Simulation summary

bcc zirconium; PBE; atomic volume: 23 Å³ per atom; vs measured: volume = 23.72 Å³/atom (diffraction)
potassium sodium silver fluoride KNaAg3F5 (I4mm); r2SCAN+U; crystallographic density Dx: 5.27 g/cm³
calcium thallium phosphide CaTlP (P4/nmm); r2SCAN+rVV10; crystallographic density Dx: 5.76 g/cm³; E_hull (compound itself excluded from the hull): 99 meV/atom; E_coh: 3.46 eV atom⁻¹; total density of states (TDOS) at EF: 0.24 per eV per atom
CuAu-ordered copper aluminum selenide (P-4m2); DD-r2SCANH with spin-orbit coupling; Eg^dir − Eg (DD-r2SCANH): 0.00 eV
cesium beryllium vanadium oxide CsBeVO4 (F-43m); an optimally tuned hybrid (PBE-based, with a spin-orbit correction); offset of the lowest direct gap above the band gap, calculated with the optimally tuned hybrid: 0.16 eV
yttrium lutetium aluminum oxide YLuAl2O6 (R32); SCAN; CBM effective mass: 1.11 m0
intermetallic Pd5In6 (P4/mmm); PBE; theoretical bandgap energy: 0.0 eV
potassium magnesium iron fluoride K2MgFeF6 (P4/mmm); r²SCAN; atomic volume: 13 Å³ per atom
cesium telluride Cs2Te2 (Immm); r2SCAN+rVV10; enthalpy of formation: -1.0 eV atom⁻¹
gallium aluminum nitride Ga2AlN3 (P3m1), (0001)-plane biaxial strain: +0.75%; PBEsol; lattice parameter a: 3.182 Å; lattice parameter c: 15.31 Å; crystallographic density Dx: 5.157 g/cm³; average nearest-neighbor distance: 1.926 Å; distance from aluminum to the closest atom in its first coordination shell: 1.897 Å; largest Al–ligand distance in the first coordination shell: 1.924 Å
FrCuNpTe3 (Cmmm); r2SCAN+rVV10; enthalpy of formation: -1.0 eV atom⁻¹
uranium beryllium carbide U2BeC2 (I4/mmm); r²SCAN; crystallographic density Dx: 12.26 g/cm³; E_coh: 6.25 eV atom⁻¹; total density of states (TDOS) at EF: 0.854 per eV per atom